C2NTaZr2 in P3m1, #156 by DFT-PBEsol -> lowest zone-center optical phonon frequency (negative if imaginary) 106.0 cm⁻¹, phonon-induced electrical resistivity parallel to the basal plane at room temperature 29.75 μΩ·cm, c-axis resistivity due to electron-phonon scattering at room temperature 31.28 μΩ·cm, electron-phonon interaction constant lambda 0.764, 300 K electron mean free path 4.088 nm
half-Heusler BiMgNi by DFT-r2SCAN -> DOS within ~0.2 eV of EF 0.474 states/eV per atom, ⟨vF⟩ 6.970 10⁵ m/s
ClFLi2 in P4/mmm, #123 by DFT-PBEsol -> ρ_calc 2.242 g/cm3, average nearest-neighbor distance 2.297 Å, average distance from F to its 6 nearest neighbors 2.330 Å, average distance from Cl to its 6 nearest neighbors 2.330 Å
AgAlLi2 in F-43m, #216 by DFT-r2SCAN -> ρ_calc 4.00 g/cm3, cohesive energy (E_coh) 2.63 eV per atom, density of states at the Fermi level 0.31 per eV per atom
ordered HgTe0.5Se0.5 in P-4m2, #115 by DFT-PBEsol -> ρ_calc 7.943 g/cm3, average nearest-neighbor distance 2.716 Å, average distance from Te to its 4 nearest neighbors 2.799 Å, average distance from Se to its 4 nearest neighbors 2.689 Å
LiHS in Ama2 by G₀W₀@r2SCAN (without spin-orbit coupling, for such light atoms) -> calculated minimum direct band gap (G0W0+SOC) 6.27 eV, calculated Eg,dir − Eg (G0W0+SOC) 0.00 eV
CdI2-type vanadium(II) bromide by r2SCAN+U -> ρ_calc 4.29 g/cm3, E_compound − E_competing phases -220 meV per atom [expt.: density 4.58 g/cm³ (298 K)]
C3MnS in C2/m, #12 by DFT-r2SCAN -> ρ_calc 2.63 g/cm3, E_compound − E_competing phases 56 meV per atom, cohesive energy (E_coh) 6.20 eV per atom, density of states at the Fermi level 0.00 per eV per atom
HgTh2 in I4/mcm, #140 by DFT-r2SCAN -> atomic volume 30 A^3/atom [expt.: volume 29.13 Å³/atom (diffraction)]
Ag3Au3Ga2 in P-6m2, #187, fixed Au3Ag3Sn2 cell by DFT-PBEsol -> DOS within ~0.2 eV of EF 0.406 states/eV per atom
Si2GeC in P-4m2 by DFT-PBEsol -> DOS within ~0.4 eV of EF 0.191 states/eV per atom, ω_max(Γ) of the simulation cell 610.1 cm⁻¹
3C-SiC in F-43m by DFT (LDA) -> atomic volume 10 A^3/atom [expt.: volume 10.35 Å³/atom (diffraction)]